At the DFT-r2SCAN level, CsH3As4O12 [P1] shows an energy above hull of 0.0 meV/atom, a cohesive energy of 3.99 eV/atom and a density of 3.88 g/cm³.

At the r²SCAN+rVV10 level, Ba2RhPdBi4 [Amm2] shows an electrons per atom (filled shells, Ba 5p) of 6.0, a band centre from the Fermi level (filled shells, Ba 5p) of -13.98 eV, an electrons per atom (filled shells, Rh 4d) of 8.6, a band centre from the Fermi level (filled shells, Rh 4d) of -2.22 eV, an electrons per atom (filled shells, Pd 4d) of 9.4 and a band centre from the Fermi level (filled shells, Pd 4d) of -3.10 eV.

According to DFT-r2SCAN, BaMg5Si3 [Cmcm] (600 K) has a lattice thermal conductivity (a) of 1.3 W/(m K), a lattice thermal conductivity (b) of 0.93 W/(m K) and a lattice thermal conductivity (c) of 1.0 W/(m K).

At the DFT-r2SCAN level, Sm3InN [Pm-3m] shows a volume of 24.1 Å³ per atom. When it is measured, the volume is 23.64 Å³/atom (diffraction).

At the r²SCAN + spin-orbit coupling level, YWC2 [Pnma] (remark: The undoped crystal's own electrons and holes change the coefficient by 10 μV/K or more up to 10²¹ per cm³ at 300 K, up to 10²¹ at 600 K and up to 10²¹ at 900 K, and the second set's often at heavier doping and lower temperature too. Those values, of which some even have their sign reversed, hang on the overlap, and on giving electrons and holes the same relaxation time. r2SCAN can close a real gap. HSE06 gives these bands no gap) shows a undoped Seebeck coefficient (c, 300 K) of -11 μV/K and a undoped Seebeck coefficient (c, 600 K) of -23 μV/K.

At the r²SCAN+rVV10 level, C16H14Cl2O2 [P-1] shows an electrons per atom (filled shells, C 2p) of 2.8, a band centre from the valence band top (filled shells, C 2p) of -4.57 eV, an electrons per atom (filled shells, H 1s) of 0.7, a band centre from the valence band top (filled shells, H 1s) of -5.32 eV, an electrons per atom (filled shells, O 2p) of 4.5 and a band centre from the valence band top (filled shells, O 2p) of -3.61 eV.

At the DFT-r2SCAN level, Co4Ni3 [I4/mmm] shows a net moment of 1.37 μB per atom.

According to r²SCAN+U, Cs2MnO4 [Pnma] has a site moments (Mn) of 0.82 μB.